Simulation summary

compound, symmetry, system, experiment, functional, remark, result
wurtzite cadmium telluride, #186, -, "CdTe (P63mc): band gap 1.47 eV (film, UV-Vis absorption)", PBE+SOC, -, theoretical band gap 0.5 eV
Zr₃Ir₃PbBi₂, #44, -, -, r2SCAN, -, modulus of rigidity (G) 48 GPa; tensile modulus 129 GPa
chromium diiodide (CrI₂), #36, "freestanding sheet, 1 layer", -, LDA, doubtful: it relaxed to a cell whose proportions differ from the given one's by over 8%, energy of cleavage 0.2 J m-2
Hf6O9N2, Cm, -, -, PBE, -, mass per unit volume 10.26 g/cm³; decomposition energy (negative if stable) 86 meV/atom; cohesive energy of the solid 7.54 eV/atom
AuCu3-type YIn₃, -, -, -, r2SCAN, -, magnetic moment 0.0 Bohr magnetons per atom
TiVNi₂Ga₂, #194, -, -, r2SCAN, -, mass per unit volume 7.39 g/cm³; decomposition energy (negative if stable) 48 meV/atom; cohesive energy of the solid 4.48 eV/atom; density of states at the Fermi level 0.71 per eV per atom
wurtzite-stannite copper zinc silicon selenide, -, -, "density 5.22 g/cm³ (orthorhombic, experimental density)", r2SCAN, -, mass per unit volume 5.27 g/cm³; cohesive energy of the solid 3.49 eV/atom
ScMg₂H₇, #139, -, -, r2SCAN, -, H s partial density of states at the Fermi level 0.004 per eV per atom of any kind
Hf₃Pt, #223, -, -, r2SCAN, -, magnetic moment 0.0 Bohr magnetons per atom
CsCaFeTe₃, #63, -, -, r2SCAN, -, mass per unit volume 4.45 g/cm³; decomposition energy (negative if stable) 53 meV/atom; cohesive energy of the solid 3.42 eV/atom
Sb₂Se₂Te, -, "freestanding sheet, two layers, parallel, Se over Te", -, PET-MAD-S 1.6+D3(BJ) (machine-learned potential), -, bilayer binding energy 0.196 J m-2
TiNbC₂, #166, -, -, MS2, -, density of electronic states g(E) within roughly 0.2 eV on either side of the Fermi level 0.307 states/eV per atom; Fermi-surface average of vF 6.438 10⁵ m/s
Li₅CuSe₃, #44, -, -, r2SCAN, -, magnetic moment 0.0 Bohr magnetons per atom
NaHfF₅, #63, "gap: HSE06, wavelength: 589, thickness: 500", -, "r2SCAN with independent particles and HSE06's gap, at long wavelengths", -, n(0) (IPA) 1.45; long-wavelength birefringence in the independent-particle approximation 0.013
monoclinic ScOF, P21/c, -, -, G0W0 from r2SCAN, -, "smallest vertical quasi-particle gap at the G₀W₀ level with an r²SCAN reference 7.52 eV; ΔEg (direct minus fundamental, G0W0 from r²SCAN) 0.13 eV"
MgZn2-type ThTc₂, -, -, -, PBEsol with the coupling to phonons, -, Sommerfeld constant γ 9.39 mJ/(mol K²)
α-tin, #227, "+2.25% biaxial strain in the (110) plane, other dimensions held", -, r2SCAN, -, average nearest-neighbor distance 2.879 Å; shortest Sn nearest-neighbour distance 2.879 Å; longest Sn–neighbour distance in the first coordination sphere 2.895 Å
AlB2-type MgB2, P6/mmm, -2.4% biaxial strain in the (11-20) plane, "unstrained MgB2 (P6/mmm): density 2.57 g/cm³; unstrained MgB2 (hexagonal AlB2-type, P6/mmm): a = 3.085, c = 3.518 Å (single crystal, single-crystal X-ray diffraction)", PBEsol, -, a-axis lattice constant 3.014 Å; length of lattice vector c 3.408 Å; mass per unit volume 2.804 g/cm³; average nearest-neighbor distance 1.968 Å; shortest Mg nearest-neighbour distance 2.421 Å; longest Mg–neighbour distance in the first coordination sphere 2.456 Å
LiAgTe, F-43m, -, -, r2SCAN+rVV10, -, modulus of rigidity (G) 15.4 GPa; tensile modulus 41.3 GPa
Ta₅SnAs₄, #80, element: Sn, -, "a learned potential, harmonic, on a structure that the potential relaxed and DFT didn't", -, "MLIP-predicted lowest ω_opt(Γ) (< 0 if imaginary) 83 cm^-1; MLIP highest zone-center phonon frequency without the non-analytical correction 270 cm^-1; lowest phonon frequency at cell-doubling wavevectors from a machine-learning potential (negative if imaginary) 55 cm^-1; largest imaginary phonon frequency from a machine-learning potential (given as negative, 0 if none) 0 cm^-1; upper limit of the phonon spectrum predicted by an ML potential 275 cm^-1; average vibrational frequency calculated with a machine-learned force field 175 cm^-1"
titania-B, -, -, "band gap 3.0 eV (TiO2 (B), n-type)", r2SCANh, -, theoretical largest gap near EF 4.011 eV; theoretical HOMO-LUMO gap 4.011 eV
rock-salt calcium sulphide, #225, -, static permittivity 9.3, LDA, -, static εr 11
AgNiSn₂, #164, -, -, r2SCAN, -, E_form -0.1 eV/atom
BaLaRh2Si2, Pmma, (011) surface, -, r2SCAN+rVV10, -, E_surf 0.1 J m-2
Pb₃Bi₂Te₆, #166, -, -, r2SCAN, -, E_form -0.4 eV/atom
TiNb₂Ru₃, #123, -, -, PBE, -, atomic volume 15 Å^3/atom
W2GeSi3, P4mm, -, -, PET-MAD-S 1.6 (machine-learned potential), -, lowest ω_opt(Γ) (< 0 if imaginary) 127.0 cm^-1
Rb₄BaU₃O₁₂, #166, -, -, r2SCAN+rVV10, -, mass per unit volume 6.61 g/cm³; decomposition energy (negative if stable) 22 meV/atom; cohesive energy of the solid 5.92 eV/atom
Ti₂PtAl, #123, -, -, PBEsol, -, E_form -0.6 eV/atom
Ta2WCN2, P-6m2, -, -, PBEsol, -, lowest ω_opt(Γ) (< 0 if imaginary) 120.7 cm^-1; 300 K lattice-scattering resistivity in the basal plane 37.36 micro-ohm cm; phonon-limited electrical resistivity ρc at room temperature 395.1 micro-ohm cm; electron-phonon mass enhancement parameter λ 0.300; electronic mean free path at room temperature 6.292 nm
orthorhombic BTO, -, -, "BaTiO3 (perovskite, P4mm): band gap 3.3 eV (approximate)", r2SCANh, -, theoretical band gap 3.5 eV
ZrTaCN, #156, -, -, PET-OMat-S (machine-learned potential), -, lowest ω_opt(Γ) (< 0 if imaginary) 144.4 cm^-1